Li2BaCaSb2 (#164) / PBEsol (remark: doubtful: the gap is so narrow that the bands may be inverted) / electron effective mass m*: 0.37 m0
Ti3Re2AuHg (#123) / r²SCAN / ρ: 13.29 g/cm3 / energy relative to competing phases: 61 meV per atom / E_coh: 5.09 eV atom⁻¹ / density of states at the Fermi level: 0.44 per eV per atom
glassy HfLaTiSiOx (Hf:La:Ti:Si = 46:23:22:9) / r²SCAN+rVV10 (remark: a learned potential made the glass) / mass density: 7.033 g/cm3 / Young's modulus: 122.831 GPa / mean coordination of the cations: 6.330 / mean nearest-neighbour bond distance: 2.165 Å / formation energy relative to the pure elements: -3.604 eV atom⁻¹
Al3O3N (R-3m) / r²SCAN / calculated min. direct gap: 4.99 eV
Zr3Ga (#223) / r²SCAN / magnetic moment at the Zr site: 0.04 μB
A-site-ordered perovskite TmCu3Fe4O12 (#204) / r²SCAN+U (remark: 4f levels left out) / E_hull: 39 meV per atom / ρ: 6.49 g/cm3 / net non-4f magnetic moment: 0.00 μB per formula unit
Zr4O5N2 (#108) / r²SCAN / highest linear electro-optical (Pockels) coefficient: 0.57 pm/V / largest EO figure of merit n³r: 8.33 pm/V / highest n³r normalized by the relative permittivity in the field direction: 0.33 pm/V
Ba2Sn3Sb6 (#62) / r²SCAN+rVV10 / nearest-neighbour Sn–Sb distance: 2.81 Å / minimum Sb–Sb interatomic distance: 2.91 Å / nearest-neighbour Ba–Sb distance: 3.51 Å
RbNaNpCl5 (#15) / r²SCAN+U / electric field gradient Vzz at Rb: 4.09 ×10²¹ V/m² / ηQ(Rb): 0.63 / Rb quadrupolar coupling magnitude: 13.2 MHz / maximum rubidium nuclear quadrupole resonance (NQR) frequency: 7.01 MHz / electric field gradient Vzz at Na: 0.58 ×10²¹ V/m² / ηQ(Na): 0.04
Heusler Ni2HfAl (Fm-3m) / r²SCAN / bulk modulus B: 174 GPa
CeS3 (Cmcm) / r²SCAN / Eg (r2SCAN, no SOC): 0.64 eV
Cr3V(PO4)6 (#1) / r²SCAN+U / E_hull: 61 meV per atom / ρ: 3.09 g/cm3
FeZr6Cl14 (#64) / r²SCAN+rVV10 / max. phonon frequency: 386 cm⁻¹ / highest long-wavelength LO phonon frequency ωLO: 386 cm⁻¹ / ⟨ωph⟩: 190 cm⁻¹ / Debye temperature from the mean phonon frequency: 364 K / width of the largest phonon bandgap: 29 cm⁻¹ / zero-point vibrational energy (ZPVE): 35.3 meV per atom
In3AlAs4 (P-43m), holes / r²SCAN with spin–orbit coupling (remark: The undoped crystal's own electrons and holes change the coefficient by 10 μV/K or more up to 10¹⁸ per cm³ at 900 K, and the second set's often at heavier doping and lower temperature too. Those values hang on the gap, and on giving electrons and holes the same relaxation time. r2SCAN usually makes a gap too narrow. HSE06 gives these bands a gap of 0.93 eV) / max. power factor/τ (Seebeck magnitude ≥ 100 μV/K, T = 300 K): 8.0 ×10¹⁰ W/(m K² s) / max. power factor/τ (Seebeck magnitude ≥ 100 μV/K, T = 600 K): 32 ×10¹⁰ W/(m K² s)
Na3BiO4 (#13), conduction-band electrons / r²SCAN with spin–orbit coupling / Seebeck coefficient S at T = 600 K and doping concentration 1e+18 cm⁻³: -475 μV K⁻¹ / Seebeck coefficient S at T = 600 K and doping concentration 1e+19 cm⁻³: -281 μV K⁻¹ / Seebeck coefficient S at T = 600 K and doping concentration 1e+20 cm⁻³: -114 μV K⁻¹
PaFeAl2 (#63) / r²SCAN / cell volume per atom: 17.2 Å³ per atom
Mg5Au4Al (#123) / r²SCAN / ρλ along the worst axis: 10.9 ×10⁻¹⁶ Ω m²
EuCl3 (#11) / r²SCAN+rVV10 / elastic constant C44: 27.8 GPa / elastic constant C55: 15.2 GPa / elastic constant C66: 28.1 GPa / elastic constant C15: 0.2 GPa / elastic constant C25: 1.7 GPa / elastic constant C35: 1.5 GPa
C8H5BrO3 (P21/c) / r²SCAN+rVV10 shifted to the HSE06 gap / refractive index nb at 589 nm: 1.82 / n(589 nm) at 47° from c: 2.06 / 589 nm refractive index along an indicatrix axis inclined at 35° to a: 2.09
gallium oxide (0001) [R-3c]/cadmium sulfide (0001)A [P6_3mc] / r²SCAN+rVV10 with HSE06 band edges / valence-band edge of Ga2O3 above that of CdS: -1.08 eV / conduction-band edge of Ga2O3 above that of CdS: 1.37 eV
HgSnS (#11) / r²SCAN with spin–orbit coupling (remark: The undoped crystal's own electrons and holes change the coefficient by 10 μV/K or more up to 10²⁰ per cm³ at 300 K, up to 10²⁰ at 600 K and up to 10²⁰ at 900 K, and the second set's often at heavier doping and lower temperature too. Those values hang on the overlap, and on giving electrons and holes the same relaxation time. r2SCAN can close a real gap. HSE06 gives these bands no gap) / undoped electrical conductivity over relaxation time along the best-conducting direction at 300 K: 28 ×10¹⁸ per Ω m s / undoped electrical conductivity over relaxation time along the best-conducting direction at 600 K: 39 ×10¹⁸ per Ω m s / undoped electrical conductivity over relaxation time along the best-conducting direction at 900 K: 52 ×10¹⁸ per Ω m s / second-highest principal conductivity over scattering time at 300 K without doping: 10 ×10¹⁸ per Ω m s / second-highest principal conductivity over scattering time at 600 K without doping: 13 ×10¹⁸ per Ω m s / second-highest principal conductivity over scattering time at 900 K without doping: 18 ×10¹⁸ per Ω m s
LaY2Pd2Al7 (#166) / r²SCAN / shear modulus: 64.4 GPa / Young's modulus: 158 GPa / Poisson ratio (ν): 0.23 / ρ: 5.13 g/cm3 / K: 96.3 GPa / universal anisotropy factor AU: 0.03
Ba2CdAs2 (#72) / PBEsol+D3(BJ) (remark: doubtful: it includes the strain energy of another functional's geometry) / formation energy from the elements: -0.98 eV atom⁻¹
Li2NiCo(PO4)2 (P21/m) / r²SCAN+U / electron effective mass m*: 30.00 m0
La4MgAl2 (#166) / r²SCAN / reflectance dip wavelength: 630 nm / R at the reflectance dip: 54 %
HfZnAl (#74) / r²SCAN / cell volume per atom: 16.5 Å³ per atom
YPt2Cu3 (#44) / r²SCAN / formation energy from the elements: -0.59 eV atom⁻¹
Cu4Au3Al (#123) / r²SCAN / mean Cu Bader volume: 12.4 Å³ / mean Au Bader volume: 18.7 Å³ / mean Al Bader volume: 6.9 Å³
Mn3V2O8 (#2) / r²SCAN / directionally averaged hole effective mass (harmonic mean): 1.828 m0 / largest local magnetic moment (spin contribution): 4.189 μB [expt.: Mn3V2O8 (Cmce): ordered moment 4 μB (for Mn, 3.04 K, neutron powder diffraction)]
ScHfRuCo (110) surface (#216), 8.9 Å film / PBEsol / calculated band-gap energy: 0.00 eV
Na2NiF4 (101) surface (#55) / r²SCAN / E_surf: 0.62 J/m2
TiRu5Al4 (#123), at 5 GPa / HSE06 / electronic density of states near the Fermi level (within about 0.2 eV): 0.423 states/eV per atom